We ran HSE06 + spin-orbit coupling on conduction-band electrons in monoclinic PtSnS4 (space group C2/m, #12) and found that its thermoelectric power at 900 K and a carrier density of 1e+18 cm⁻³ is -774 μV K⁻¹, its thermoelectric power at 900 K and a carrier density of 1e+19 cm⁻³ is -576 μV K⁻¹, its thermoelectric power at 900 K and a carrier density of 1e+20 cm⁻³ is -378 μV K⁻¹ and its thermoelectric power at 900 K and a carrier density of 1e+21 cm⁻³ is -186 μV K⁻¹.
We ran r2SCAN on Ni5ZnS (space group P4/mmm) and found that its Ni-3d N(EF) per eV per Ni atom is 0.29, its Zn-3d N(EF) per eV per Zn atom is 0.002 and its S-3p N(EF) per eV per S atom is 0.17.
We ran r2SCAN on monoclinic Pb3Zr2TiO9 (space group Cm, #8) and found that its frequency of the highest polar LO mode is 777 cm-1.
We ran r2SCAN on CuInSb2S5 (space group Cmc21) and found that its CBM effective mass is 0.30 mₑ.
We ran PBEsol+DMFT on Ti on the Co site in beta-cobalt aluminide (1-in-16 replacement) and found that its long-time d-shell moment in the paramagnet (maximum over sites) is 0.336 μ_B and its largest instantaneous d-shell magnetic moment is 1.643 μ_B.
We ran HSE06 on Tl2Ta2Si3O12 (space group P213) and found that its computed bandgap is 5.48 eV.
We ran r2SCAN on orthorhombic In2ZrF11 (space group Ibam, #72) and found that its electron effective mass me* along the b direction is 14 mₑ.
When rhombohedral NbGaBr6 (space group R-3, #148) is calculated with PBEsol, the θD^el is 147.8 K.
We ran r2SCAN+rVV10 shifted to the HSE06 gap on orthorhombic BaTm2S4 (space group Pnma, #62) (remark: 4f levels left out) and found that its computed energy difference ΔE (absorption onset minus band gap) is 0.87 eV, its photon energy at which the direct absorption coefficient reaches 10 μm⁻¹ is 4.08 eV, its α_direct at λ = 589 nm is 0.00 per μm and its ideal solar cell efficiency η (thickness L = 0.5 μm, direct absorption) is 2.0 %.
When orthorhombic Y3Pt (space group Cmcm, #63) (P = 6 GPa) is calculated with SG4, the computed bandgap is 0.00 eV.
When CrVO4-type indium vanadate (temperature: 300 K) is calculated with r2SCAN, the a-axis lattice thermal conductivity is 15 W/(m·K), the b-axis lattice thermal conductivity is 9.2 W/(m·K) and the lattice part of the thermal conductivity along c is 11 W/(m·K).
When orthorhombic BaB5O7F3 (space group Cmc2_1, #36) is calculated with r2SCAN, the elastic tensor component C11 is 183 GPa, the elastic tensor component C12 is 3.8 GPa, the elastic tensor component C13 is 14.1 GPa, the elastic tensor component C22 is 59.6 GPa, the elastic tensor component C23 is 4.2 GPa and the elastic tensor component C33 is 47.7 GPa.
When MgPtF6 (space group R-3) is calculated with r2SCAN, the mn* parallel to the (001) plane is 7.8 mₑ and the effective electron mass in the c direction is 3.6 mₑ.
When hexagonal rubidium dichloroiodide (space group P6_3/mmc, #194) is calculated with r2SCAN, the crystal density is 2.498 g/cm³, the mean nearest-neighbour (NN) spacing is 2.761 Å, the unit cell dimension a is 5.323 Å, the c is 15.34 Å and the ⟨dNN⟩ (Rb site, 6-fold coordination) is 3.323 Å.
We ran HSE06 on monoclinic RbLiMgSe2 (space group C2/m, #12) and found that its computed direct band gap is 3.55 eV and its computed fundamental gap including spin–orbit effects is 3.46 eV.
When La4MnOSe6 (space group P63mc) is calculated with r2SCAN, the atomic volume is 24.7 Å³/atom. When La4MnOSe6 (P63mc) is measured, the volume is 24.31 Å³/atom (diffraction).
We ran r2SCAN on orthorhombic La3FeC3 (space group Cmcm, #63) and found that its Fe-site Vzz is -5.88 ×10²¹ V/m² and its Fe quadrupolar asymmetry parameter ηQ is 0.20.
We ran r2SCAN on tetragonal Y2Pt4Al3Si (space group P-4m2, #115) and found that its worst-axis ρ0λ is 55.7 ×10⁻¹⁶ Ω m².
We ran r2SCAN+rVV10 on C19H11NO2 (space group Pc) and found that its N-site Vzz is -7.96 ×10²¹ V/m², its N quadrupolar asymmetry parameter ηQ is 0.11, its magnitude of the N quadrupole coupling constant is 3.93 MHz and its highest pure quadrupole resonance frequency of nitrogen is 3.06 MHz.
We ran r2SCAN+rVV10 on monoclinic CaLa2ScSe4 (space group P2/m, #10) and found that its Ca-3d N(EF) per eV per Ca atom is 0.22, its La-5d N(EF) per eV per La atom is 0.94, its La-4f N(EF) per eV per La atom is 0.18, its Sc-3d N(EF) per eV per Sc atom is 1.05 and its Se-4p N(EF) per eV per Se atom is 0.067.
We ran MACE-MPA-0 (machine-learned potential) on tetragonal ordered Hf0.5Zr2.5Cu5 (space group I4/mmm, #139) and found that its atomic volume is 16.0 Å³/atom.
When rhombohedral BaPbHf2(BO3)4 (space group R-3c, #167) is calculated with r2SCAN, the modulus of rigidity (G) is 45 GPa and the modulus of elasticity is 117 GPa.
We ran r2SCAN+rVV10 on orthorhombic AuInS2 (space group Ibam, #72) and found that its mean Bader basin volume V_Bader of Au is 25.9 Å³, its mean Bader basin volume V_Bader of In is 17.8 Å³ and its mean Bader basin volume V_Bader of S is 25.8 Å³.
When hexagonal Ga12O17 (space group P6_3/mmc, #194) is calculated with HSE06, the computed bandgap is 3.93 eV.
We ran r2SCAN on tetragonal V3Mo2Al (space group P4/mmm, #123) and found that its interband part of Im ε(ω) at a photon energy of 0.5 eV is 54, its interband part of Im ε(ω) at a photon energy of 0.75 eV is 54, its interband part of Im ε(ω) at a photon energy of 1 eV is 62, its interband part of Im ε(ω) at a photon energy of 1.25 eV is 57, its interband part of Im ε(ω) at a photon energy of 1.5 eV is 50 and its interband part of Im ε(ω) at a photon energy of 2 eV is 33.
We ran r2SCAN + spin-orbit coupling on monoclinic ordered In0.5GaAl0.5S3 (space group C2/c, #15) and found that its intrinsic thermopower at 900 K is -721 μV K⁻¹.
We ran r2SCAN+rVV10 with HSE06 band edges on Pm on the Bi site in monoclinic YBiSe3 (space group P2_1/m, #11) (at the defect's most favorable μ limit) and found that its formation energy at the VBM for charge state +2 is 0.51 eV and its formation energy at the VBM for charge state 0 is 0.12 eV.
When monoclinic Na3Ba2NpS6 (space group C2/m, #12) is calculated with r2SCAN+rVV10, the atomic volume is 26.3 Å³/atom.
When positive charge carriers (holes) in orthorhombic ScInO3 (space group Pnma, #62) is calculated with HSE06 + spin-orbit coupling, the peak relaxation-time-normalized power factor at 300 K is 7.2 ×10¹⁰ W/(m K² s), the peak relaxation-time-normalized power factor at 600 K is 19 ×10¹⁰ W/(m K² s) and the peak relaxation-time-normalized power factor at 900 K is 31 ×10¹⁰ W/(m K² s).
When rhombohedral LaScSe2 (space group R3m, #160) is calculated with HSE06, the computed bandgap is 0.00 eV.
We ran r2SCAN on HfZr2NiIr2Ga3 (space group Amm2) and found that its Zr-site Vzz is 6.46 ×10²¹ V/m² and its Zr quadrupolar asymmetry parameter ηQ is 0.39.
When orthorhombic ScZrIr2Ga4 (space group Amm2, #38) is calculated with r2SCAN, the magnitude of the Zr quadrupole coupling constant is 37.8 MHz and the highest pure quadrupole resonance frequency of zirconium is 10.6 MHz.